First-principles data

| crystal | space group | case | theory | remark | result | expt. |
|---|---|---|---|---|---|---|
| MoAg | R-3m | - | PBEsol | doubtful | Fermi-surface average of vF 6.054 10⁵ m/s | - |
| LuAuGe | P6_3mc | - | PBEsol | - | mean atomic volume 19.5 Å^3/atom | volume 19.68 Å³/atom (diffraction) |
| SrMg2Sb2 | P-3m1 | - | PBEsol | - | lowest ω_opt(Γ) (< 0 if imaginary) 74.51 1/cm; average lattice thermal conductivity at 300 K 6.378 W/m-K; phonon thermal conductivity κph in the plane normal to c at 300 K 6.492 W/m-K; phonon thermal conductivity along the c-axis at 300 K 6.149 W/m-K; mean κ_lat of the monoisotopic crystal at T = 300 K 6.478 W/m-K | - |
| GaSbSe | P3m1 | start: r²SCAN | GW (G₀W₀@r2SCAN) | - | theoretical bandgap 0.50 eV | - |
| Ir2Te3 | Pbcn | - | r2SCAN | - | mean atomic volume 22.5 Å^3/atom | - |
| ScCo2Be3 | P6/mmm | - | r2SCAN | - | largest atomic magnetic moment 0.99 Bohr magnetons; saturation magnetic polarisation Js 0.00 T; magnitude of the spin polarisation of the Fermi-level density of states 0.0 %; energy of the lowest non-ferromagnetic order relative to the ferromagnetic state -12 meV per magnetic atom | - |
| LiMgGa | P-3m1 | - | r2SCAN | - | photon-energy span of the hyperbolic band 0.00 eV; CIELAB chroma 2; L* 89; a* (CIE 1976 L*a*b*) -2; CIE b* 0.00; minimum ħω_p over polarizations 4.85 eV | - |
| CoFeCl4 | Imma | - | r2SCAN+U | - | mean atomic volume 22.0 Å^3/atom | - |
| Cu2HfBr6 | R-3 | - | r2SCAN+rVV10 | - | DOS effective mass of electrons mde 5.94 m₀; lightest principal electron mass 1.11 m₀; electron effective mass in the heaviest direction 25.05 m₀; energy of the next band above the CBM at the same k-point, relative to the CBM 0.33 eV; m*_DOS,h 7.09 m₀; hole effective mass in the lightest direction 1.90 m₀ | - |
| UCoC2 | P4/nmm | - | r2SCAN | - | mass per unit volume 12.07 g/cm^3; energy relative to competing phases 29 meV atom⁻¹; cohesive energy (E_coh) 6.52 eV per atom; DOS at the Fermi level 0.58 per eV per atom | - |
| GaAl2N3 | I4/mmm | biaxially strained by -2.25% in the (100) plane | LDA | - | mean atomic volume 8.2 Å^3/atom | - |
| CaCdH | P4/nmm | - | r2SCAN | - | formation energy per atom -0.47 eV per atom | - |
| CsK3Bi3 | P63/m | - | r2SCAN | - | formation energy per atom -0.41 eV per atom | - |
| WC-type VN | - | - | PET-OMAD-S (machine-learned potential) | - | mean atomic volume 8.3 Å^3/atom | VN (Fm-3m): volume 8.79 Å³/atom (diffraction) |
| Sr3Hg3As2P | P-6 | - | PET-OMat-S (machine-learned potential) | - | formation energy per atom -0.65 eV per atom | - |
| LuPdZn | P-62m | - | PBE | - | net magnetization 0.00 μB per atom | - |